With the study of adsorption in BEEF-vdW (on RPBE's structures), we obtain for the (112̄3) surface plane of N₂Ti₃ [R3̄c] a spread of the adsorption energy of O over BEEF-vdW's ensemble of 0.31 eV.
Calculations on WP2 [Cmc21] (+6.75% shear strain between [001] and [100]) with HSE06 yield a theoretical band gap of 0.00 eV. As measured, unstrained WP2 (Cmc21) has a band gap of 0 eV (a metal, no gap).
Calculations on CTa₃V₃ [Fd3̄m] with r²SCAN yield a states at the Fermi level of 0.85 per eV per atom.
Calculations on holes in R-Nb₂O₅ with r2SCAN+SOC yield a highest power factor over relaxation time (300 K) of 15 ×10¹⁰ W/(m K² s), a highest power factor over relaxation time (600 K) of 37 ×10¹⁰ W/(m K² s) and a highest power factor over relaxation time (900 K) of 53 ×10¹⁰ W/(m K² s).